1. SI2O6 (C2/c): r2SCAN+rVV10 computed lowest direct bandgap 2.36 eV, computed Eg^SOC 2.12 eV
2. AgZn3GaS5 (P1): HSE06 computed lowest direct bandgap 2.91 eV
3. Pt2ZnGa3 (Pmc21): r²SCAN 4p orbital population per Ga atom (occupied states) 2.3, gallium 4p band centre (filled states only, Fermi level at zero) -4.67 eV
4. La2WC2 (P42/mnm): r²SCAN plasma frequency 2.53 eV, rms electron group velocity at EF 2.71 ×10⁵ m/s, ρ0λ product 23.0 ×10⁻¹⁶ Ω m², smallest principal plasma frequency 1.20 eV, maximum Drude plasma frequency 2.98 eV, electrical resistivity times electron mean free path (ρ·λ) for transport along the best axis 17.0 ×10⁻¹⁶ Ω m²
5. VNbMo6 (Amm2): r²SCAN density ρ 9.586 g/cm³, average nearest-neighbor distance ⟨dNN⟩ 2.709 Å, a 4.447 Å, lattice constant b 6.299 Å, unit cell dimension c 8.900 Å, average nearest-neighbor distance at the 8-coordinate V site 2.722 Å
6. perovskite CeScO3: r2SCAN+U electric field gradient Vzz at Sc 0.71 ×10²¹ V/m², EFG asymmetry parameter η at the Sc site 0.90, Sc NQCC (absolute value) 3.79 MHz, highest-frequency Sc NQR line 0.741 MHz
7. CoPd6Au (P4/mmm): r²SCAN ρλ along the worst axis 10.5 ×10⁻¹⁶ Ω m², transport spin polarisation 29 %
8. SrAu3Ge (P4/nmm): r²SCAN phonon energy at which the cumulative resistivity at 77 K reaches 50% of its total 3.0 meV
9. Sc5Pd6Al (Immm): r²SCAN reflectance at a wavelength of 450 nm 28 %, reflectance at a wavelength of 550 nm 38 %, reflectance at a wavelength of 633 nm 54 %, reflectance at a wavelength of 650 nm 58 %
10. ReO3-type ScF3: B3LYP volume per atom 17 Å³ per atom [lab value: volume 16.15 Å³/atom (300 K, diffraction)]
11. Ba2Mg5Zn5 (Pmmm): r²SCAN Bader volume averaged over Ba sites 30.0 Å³, Bader volume averaged over Mg sites 13.0 Å³, Bader volume averaged over Zn sites 32.7 Å³
12. Y2IrO6 (P21/c), 600 K: r²SCAN median mean free path of heat-carrying phonons 14 nm, median phonon group velocity (heat-carrying modes) 2.4 km/s, median heat-carrier lifetime 4.9 ps
13. amorphous ZrO2, carbon replacing zirconium (CZr), ⟨…⟩ over sites: HSE06 (remark: this method failed its lab check; a learned potential made the glass; the carrier often lies away from the defect) (+1/0) level relative to the valence band maximum 1.09 eV, (+1/0) level's depth below the conduction band minimum 4.12 eV, (0/-1) level relative to the valence band maximum 4.72 eV, (0/-1) level's depth below the conduction band minimum 0.48 eV, (-1/-2) level relative to the valence band maximum 3.77 eV, (-1/-2) level's depth below the conduction band minimum 1.44 eV
14. La3Y2TaN6 (C2/m): r²SCAN C44 104 GPa, C55 108 GPa, C66 101 GPa, C15 -4.3 GPa, C25 3.0 GPa, C35 0.9 GPa
15. C12H10FN3O (P21): r2SCAN+rVV10 2p orbital population per N atom (occupied states) 2.8, normalized first moment of the occupied N 2p projected density of states about the VBM -6.44 eV, 2p orbital population per F atom (occupied states) 5.2, normalized first moment of the occupied F 2p projected density of states about the VBM -6.62 eV
16. K3BaCu7S6 (C2/m): r²SCAN hole effective mass along the a axis 0.62 m_0, m*h,b 0.62 m_0, hole effective mass perpendicular to the ab plane 8.2 m_0